Computed values

r2SCAN run on MgPtO3 [R3c], at 600 K finished: phonon frequency at which cumulative κ_lat reaches 50% of the total = 81 cm⁻¹, phonon frequency at which cumulative κ_lat reaches 90% of the total = 169 cm⁻¹
r2SCAN+U run on Mn₃O₄F₂ [P1] finished: Curie–Weiss θ = 64 K
PBEsol+DMFT run on cadmium molybdenum fluoride (CdMoF₆) [R3̄] finished: largest screened d-shell local moment in the paramagnetic phase = 1.864 μB, largest instantaneous d-shell magnetic moment = 2.089 μB
r2SCAN+rVV10 with HSE06 band edges run on BaSi₂O₅(100) grown on TeO₂(100) finished: valence band offset (BaSi₂O₅ relative to TeO₂) = -0.83 eV, conduction band offset (BaSi₂O₅ relative to TeO₂) = 1.73 eV
r2SCAN run on Si₃C₄ [Pna2₁] finished: theoretical density = 2.07 g cm⁻³, signed distance to the hull of all other phases (positive above) = 1112 meV per atom, cohesive energy = 5.50 eV/atom
r2SCAN run on Pb2ZrTiO6 [Cm], -4.5% biaxial strain in the (010) plane finished: lowest zone-center optical phonon frequency (negative if imaginary) = 19.47 cm⁻¹
MACE-MPA-0 (machine-learned potential) run on TaNb₃AsBi₃ [Pmm2], -2.4% uniaxial strain parallel to [010] (remark: without LO-TO splitting) finished: ω_max(Γ) = 205 cm⁻¹
r2SCAN run on Cs₂S₂O₃·H₂O [C2/m] finished: H–O nearest-neighbor distance = 0.98 Å, S–O nearest-neighbor distance = 1.48 Å, d_NN(S–S) = 2.05 Å, Cs–O nearest-neighbor distance = 3.06 Å
r2SCAN run on AgCaSiGe₂ [I4mm] finished: E_f = -0.2 eV/atom
MEAM (force field) run on Pt2Mo-type Ni₂V (remark: doubtful: it relaxed to a cell whose proportions differ from the given one's by over 8%) finished: volume per atom = 12 Å³ per atom; vs experiment: volume 11.57 Å³/atom (diffraction)
PBEsol run on uranium iron boride (UFe₂B₆) [Immm], C at the B position (C(B)) (3-fold site), site fraction 1/18 finished: substitution energy = 1.5 eV
r2SCAN+rVV10 run on LuInSe2 [R-3m] finished: theoretical density = 6.91 g cm⁻³, signed distance to the hull of all other phases (positive above) = 39 meV per atom, cohesive energy = 4.59 eV/atom